intermetallic WMnFeAl (No. 216) by RPA@PBEsol (remark: doubtful: it includes the strain energy of another functional's geometry) -> enthalpy of formation -0.2 eV atom⁻¹
thulium rhodium germanide (TmRh4Ge2) (No. 62) by r²SCAN -> volume per atom 15 A^3/atom
Ca3(PO4)2 (R-3m), interstitial O by r²SCAN with HSE06 band edges (remark: further charges may be stable) -> unpaired electron count at charge +1 1, unpaired electron count at charge 0 0.00, unpaired electron count at charge -2 0.00
barium titanium sulfide (Ba2TiS4) (No. 62), Cl substituting for S (Cl_S), 4c (0.02, 0.25, 0.91) by DD-RSH-CAM (remark: further charges may be stable) -> (+/0) donor level above the valence band 2.14 eV
radium iron osmium oxide (RaFeOsO6) (No. 149) by r²SCAN+U -> Bader volume averaged over Ra sites 29.5 Å³, Bader volume averaged over Fe sites 7.7 Å³, Bader volume averaged over Os sites 9.8 Å³, Bader volume averaged over O sites 15.2 Å³
rubidium plutonium tin bromide (RbPuSn2Br8) (No. 2) by r²SCAN+rVV10 -> net spin moment 0.4 μB/atom
Ag3SiSe4 (Pmn21) by r²SCAN+rVV10 -> main component Vzz of the EFG tensor at Si 0.32 ×10²¹ V/m², EFG asymmetry parameter η at the Si site 0.85
C (Fd-3m), Pt migration by the interstitial mechanism, diamond-cubic, charge 0 by r²SCAN -> barrier to long-range migration in three dimensions 4.66 eV
tungsten trioxide (001) [P4/nmm] on gallium phosphide (100) [F-43m] by r²SCAN+rVV10 with HSE06 band edges -> valence-band offset (film minus the substrate) -1.52 eV, conduction-band offset (film minus the substrate) -2.07 eV
Cu2GaBS4 (I-4) by r²SCAN -> √⟨u²⟩ per Cartesian component for Cu at 0 K 0.050 angstrom, √⟨u²⟩ per Cartesian component for Ga at 0 K 0.041 angstrom, √⟨u²⟩ per Cartesian component for B at 0 K 0.058 angstrom, √⟨u²⟩ per Cartesian component for S at 0 K 0.046 angstrom
indium gallium nitride (InGa2N3) (No. 9) by r²SCANh (remark: without LO-TO splitting) -> maximum zone-center phonon frequency (no LO-TO splitting) 678 cm⁻¹
intermetallic ScMg2Ag (No. 63) by r²SCAN -> C44 37.5 GPa, C55 54.4 GPa, C66 32.7 GPa
intermetallic Pd2CuSn4 (No. 166), (0001) slab, t_film = 9.0 Å by HSE06 -> vacuum work function 4.2 eV
SnICl (No. 62) by r²SCAN and r²SCAN+rVV10 -> static εr 39
barium zinc oxide (BaZnO2) (No. 152), under uniaxial strain of -1% in the [0001] direction by PBEsol -> volume per atom 16 A^3/atom; vs measured: unstrained BaZnO2 (P3121): volume = 17.00 Å³/atom (diffraction)
α-GeTe (R3m), Gd on Ge's site by HSE06 (remark: 4f levels left out) -> (+/0) donor level above the valence band 0.73 eV, (+/0) donor level below the conduction band 0.00 eV
lanthanum aluminum nitride (La6Al2N) (No. 225) by r²SCAN -> shear modulus G 21.1 GPa, Young's modulus (Y) 54.1 GPa, Poisson ratio (ν) 0.28, crystal density 5.77 g/cm³, hydrostatic bulk modulus 41.9 GPa, universal anisotropy index A^U 0.55
interstitial hydrogen impurity at the interface between Al(001) and Si(001), 2D concentration of 1.69×10¹⁴ atoms per cm² by HSE06 (remark: the contact is strongly strained; an idealized interface; the same calculation in r2SCAN failed its lab check) -> solute segregation energy ΔE_seg referenced to a bulk-like site in Si -1.40 eV, solute segregation energy ΔE_seg referenced to a bulk-like site in Al -0.53 eV, impurity energy in bulk aluminum relative to bulk silicon -0.87 eV
niobium chromium aluminum carbide (NbCrAlC) (No. 186) by r²SCAN -> Bader volume averaged over Nb sites 14.4 Å³, Bader volume averaged over Cr sites 11.1 Å³, Bader volume averaged over Al sites 17.1 Å³, Bader volume averaged over C sites 10.5 Å³
BaCaO2 (Pnma), Ca vacancy, in the growth that favours it most by r²SCAN with HSE06 band edges (remark: further charges may be stable) -> formation energy at the VBM for charge state +1 2.75 eV, formation energy at the VBM for charge state 0 3.00 eV, formation energy at the VBM for charge state -1 3.25 eV, formation energy at the VBM for charge state -2 4.40 eV
ordered Mg0.5Cd0.5SiP2 (No. 82), Cu substituting for Cd (Cu_Cd) by r²SCAN, against HSE06's band edges -> donor ionization energy ΔED from the conduction band edge 1.95 eV, EA − EV 0.80 eV, energy separation between the deepest defect level and the nearest band edge 0.80 eV, defect-related photoluminescence (PL) peak energy 1.19 eV, classical capture barrier 2.85 eV
barium calcium selenide (Ba2CaSe3) (No. 164) by r²SCAN0 -> calculated smallest direct gap 4.159 eV
TlPF6 (No. 166) by r²SCAN -> conduction-band density-of-states effective mass 0.89 mₑ, effective density of states in the conduction band at 300 K 2.1e+19 cm^-3, spacing of the two lowest CBs 1.86 eV, effective mass of a hole (m*h) 1.9 mₑ, DOS effective mass m*_DOS (holes) 4.3 mₑ, NV (300 K) 2.2e+20 cm^-3
magnesium indium tin oxide (MgIn2SnO6) (No. 146) by r²SCAN -> energy above the convex hull 19 meV/atom, E_coh 4.75 eV atom⁻¹, crystal density 6.51 g/cm³, ΔEf with SOC -2.062 eV atom⁻¹
intermetallic Fe2Co2Sn (No. 166) by PBEsol+DMFT -> maximum PM-phase persistent d-shell moment 2.253 μ_B, max. d-shell μ_inst 2.555 μ_B
Y4Sb2AsTe (No. 10) by r²SCAN+rVV10 -> ε2 at 0.5 eV excluding the intraband (Drude) term 2.4, ε2 at 0.75 eV excluding the intraband (Drude) term 0.62, ε2 at 1 eV excluding the intraband (Drude) term 0.76, ε2 at 1.25 eV excluding the intraband (Drude) term 4.0, ε2 at 1.5 eV excluding the intraband (Drude) term 6.1, ε2 at 2 eV excluding the intraband (Drude) term 8.0
nickel manganese oxide (NiMn15O32) (No. 166) by r²SCAN+U -> volume per atom 11 A^3/atom
Sc3InN(100) [Pm-3m] on titanium nitride (100) [Fm-3m] by r²SCAN+rVV10 -> work of separation 1.52 J m⁻², shortest interfacial contact distance 2.28 angstrom, ΔΦ (film relative to the substrate) 0.584 eV
intermetallic TaPt8 (No. 139), under uniaxial strain of +1.6% in the [100] direction by EAM (force field) -> volume per atom 15 A^3/atom
K2HI2O6Cl (Pca21) by r²SCAN -> Cl 3p orbital occupancy per atom 5.7, chlorine 3p band centre (filled states only, valence band top at zero) -0.97 eV, O 2p orbital occupancy per atom 5.0, oxygen 2p band centre (filled states only, valence band top at zero) -2.36 eV
monoclinic CaGa2O4 by HSE06 -> calculated band-gap energy 4.9 eV
ordered CsYTe1.5Se0.5 (No. 156) by r²SCAN+rVV10 shifted to the HSE06 gap -> calculated absorption onset relative to the band gap 0.93 eV, optical absorption edge at 10 μm⁻¹ (direct transitions only) 2.92 eV, direct optical absorption coefficient α at λ = 589 nm 0.00 per μm, theoretical maximum power conversion efficiency of a 0.5 μm thick solar cell from direct absorption 4.6 %